Simulation summary

When cubic indium germanate is calculated with HSE06, the high-frequency dielectric constant is 4.06, the lowest zone-center optical phonon frequency is 42 cm⁻¹ and the max. Gamma-point phonon frequency (incl. LO/TO splitting) is 829 cm⁻¹.
When monoclinic americium molybdenum nitride AmMoN3 in C2/c, #15 is calculated with r2SCAN, the DOS at the Fermi level is 0.39 per eV per atom.
We ran r2SCAN on orthorhombic yttrium technetium oxide Y3TcO7 in C2221, #20 and found that its E_form is -3.19 eV per atom.
We ran r2SCAN+rVV10 on TiPtS2Se2 in P-3m1 (-2.25% biaxial strain in the (11-20) plane) and found that its total energy per atom referenced to zero strain is 6.197 meV atom⁻¹ and its ⟨σ_∥⟩ (tension positive) is -2.184 GPa.
When tetragonal Mg-Pd-Ga compound Mg4Pd3Ga in P4/mmm, #123 is calculated with r2SCAN, the CIELAB lightness L* is 89, the a* is -3, the b* is 9 and the C* is 9.
We ran r2SCAN on monoclinic Li4Al3Ti3Nb5O25 in Cm, #8 and found that its E_form is -2.94 eV per atom.
When skutterudite PrOs4As12 is calculated with r2SCAN, the avg. Bader vol. (Pr) is 19.8 Å^3, the avg. Bader vol. (Os) is 18.3 Å^3 and the avg. Bader vol. (As) is 18.5 Å^3.
We ran r2SCAN on KTmAgO2 in P21/m and found that its mean atomic volume is 16.1 Å3/atom.
When YScFe2CoIr in Cm is calculated with r2SCAN, the net magnetization is 0.99 μB per atom.
We ran r2SCANh on tetragonal calcium tungstate (under 6 GPa pressure) and found that its mean atomic volume is 12.3 Å3/atom. In experiments on CaWO4 (I41/a) at ambient pressure, the volume is 13.03 Å³/atom (diffraction).
When SrLa4N5 in Immm is calculated with r2SCAN, the net magnetization is 0.10 μB per atom.
When orthorhombic CaCo2AsN in Cmcm, #63 is calculated with r2SCAN, the principal EFG component V_zz at the Ca site is 2.29 ×10²¹ V/m², the Ca-site field-gradient asymmetry parameter is 0.54, the absolute value of eQV_zz/h at the calcium nucleus is 2.26 MHz, the max. NQR freq. (Ca) is 0.469 MHz, the principal EFG component V_zz at the Co site is 3.20 ×10²¹ V/m² and the Co-site field-gradient asymmetry parameter is 0.07.
We ran r2SCAN on Ag3InF7 in Cm and found that its modulus of elasticity in shear is 14.1 GPa, its Young's modulus (Y) is 39.4 GPa, its lateral contraction ratio ν is 0.40, its volumetric mass density is 6.02 g/cm3, its modulus of hydrostatic compression is 58.7 GPa and its universal elastic anisotropy index is 2.1.
When Mn2Fe5Pt in Imm2 (on the lattice of Mn2Fe5Ni) is calculated with PBEsol, the density of states within about 0.2 eV of the Fermi energy is 1.139 states/eV per atom.
When monoclinic Bi7O5F11 in C2, #5 is calculated with r2SCAN + SOC, the spin-orbit-induced spin splitting in the valence band is 20 meV, the SOC-induced conduction-band spin splitting is 44 meV and the spin-splitting strength α in the conduction band is 0.28 eV Å.
When orthorhombic Ni-Al compound Ni5Al3 in Cmmm, #65 (+2% (100) biaxial strain) is calculated with r2SCAN, the lowest zone-centre optic mode frequency (negative when imaginary) is 113.3 cm⁻¹.
We ran r2SCAN on Mg2YSbO6 in R3 and found that its electron band mass is 0.46 mₑ.
When ScHf5Rh6 in Cmmm is calculated with r2SCAN, the ω_p is 6.00 eV, the rms band velocity at the Fermi level is 5.30 ×10⁵ m/s, the electrical resistivity times electron MFP is 7.60 ×10⁻¹⁶ Ω m², the smallest principal plasma frequency is 5.68 eV, the maximum Drude plasma frequency is 6.57 eV and the ρ_0λ along the best axis is 6.56 ×10⁻¹⁶ Ω m².
When the point defect Cu(i) in amorphous O-Al-Si (25 at.% Al and 12.5 at.% Si, balance O) (mean value across sites, Fermi level pinned to the valence band edge, Cu reservoir: fcc metal) is calculated with r2SCAN (remark: the same calculation in HSE06 failed its lab check; a learned potential made the glass), the defect formation energy E_f in the +2 charge state is -1.37 eV, the defect formation energy E_f in the +1 charge state is -0.82 eV, the defect formation energy E_f in the 0 charge state is 2.90 eV and the defect formation energy E_f in the -1 charge state is 5.68 eV.
When the In(Hf)–Cu(i) pair in m-hafnia is calculated with HSE06, the binding energy of the complex for In(Hf)^- + Cu(i)^3+ -> (In(Hf)–Cu(i))^2+ (isolated defects minus complex) is 1.09 eV, the binding energy of the complex for In(Hf)^- + Cu(i)^2+ -> (In(Hf)–Cu(i))^+ (isolated defects minus complex) is 0.82 eV and the binding energy of the complex for In(Hf)^- + Cu(i)^+ -> (In(Hf)–Cu(i))^0 (isolated defects minus complex) is 0.44 eV.
We ran r2SCAN on tetragonal Sr-Ag-Zn-Ga compound SrAgZnGa2 in I-4m2, #119 and found that its stiffness matrix element C11 is 106 GPa, its stiffness matrix element C12 is 23.4 GPa, its stiffness matrix element C13 is 50.0 GPa, its stiffness matrix element C33 is 90.1 GPa, its stiffness matrix element C44 is 31.5 GPa and its stiffness matrix element C66 is 21.6 GPa.
We ran r2SCAN on triclinic Zn-Ga-Al compound Zn3Ga2Al2 in P-1, #2 and found that its ε_2 at 0.5 eV excluding the intraband (Drude) term is 127, its ε_2 at 0.75 eV excluding the intraband (Drude) term is 95, its ε_2 at 1 eV excluding the intraband (Drude) term is 79, its ε_2 at 1.25 eV excluding the intraband (Drude) term is 48, its ε_2 at 1.5 eV excluding the intraband (Drude) term is 42 and its ε_2 at 2 eV excluding the intraband (Drude) term is 27.
When orthorhombic In5As3Se3 in Pmm2, #25 is calculated with r2SCAN+rVV10, the modulus of elasticity in shear is 17 GPa and the Young's modulus (Y) is 45 GPa.
We ran r2SCAN on orthorhombic La-Pd-Au compound LaPdAu2 in Cmcm, #63 and found that its real dielectric function ε_1(633 nm) is 0.89 and its Im(ε) at 633 nm is 16.
When tetragonal Fe-Ga compound Fe3Ga in I4/mmm, #139 is calculated with r2SCAN, the DOS at the Fermi level is 0.51 per eV per atom.
We ran r2SCAN+rVV10 on RbNiNpSe3 in P21/m and found that its net magnetization is 0.00 μB per atom.
We ran r2SCAN + SOC on hole carriers in monoclinic calcium hafnium zirconium nitride Ca3HfZr2N6 in C2/m, #12 (remark: The undoped crystal's own electrons and holes change the coefficient by 10 μV/K or more up to 10¹⁸ per cm³ at 900 K, and the second set's often at heavier doping and lower temperature too. Those values hang on the gap, and on giving electrons and holes the same relaxation time. r2SCAN usually makes a gap too narrow. HSE06 gives these bands a gap of 1.38 eV) and found that its peak thermoelectric power factor per relaxation time at 300 K is 5.9 ×10¹⁰ W/(m K² s), its peak thermoelectric power factor per relaxation time at 600 K is 18 ×10¹⁰ W/(m K² s) and its peak thermoelectric power factor per relaxation time at 900 K is 40 ×10¹⁰ W/(m K² s).
We ran r2SCAN on zircon-type thulium phosphate and found that its volumetric mass density is 6.37 g/cm3 and its energy above the convex hull of competing phases is -191 meV atom⁻¹.
When PbS in I4/mmm is calculated with HSE06, the high-frequency dielectric constant is 9.58, the refractive index is 3.09, the Δn is 0.802, the sub-bandgap reflectance is 0.262 and the high-frequency polarizability α_∞ is 10.1 Å³ per formula unit. When PbS (Fm-3m) is measured, the electronic permittivity is 17 (infrared refractive index) and the refractive index is 4.19 (at 6000 nm).
We ran HSE06 on the (100) surface of Pt4Ni4Ga in I4/mmm (7.8 Å film) (remark: doubtful: it includes the strain energy of another functional's geometry) and found that its specific surface energy is 1.95 J m⁻².
We ran r2SCAN on orthorhombic Pd3GeAs in Pmc21, #26 and found that its wavelength of the reflectance dip is 450 nm and its reflectance at the dip minimum is 52 %.
We ran HSE06 on triclinic Ba2Mn2TiSi2O9(PO4) in P-1, #2 and found that its calculated bandgap energy is 1.60 eV.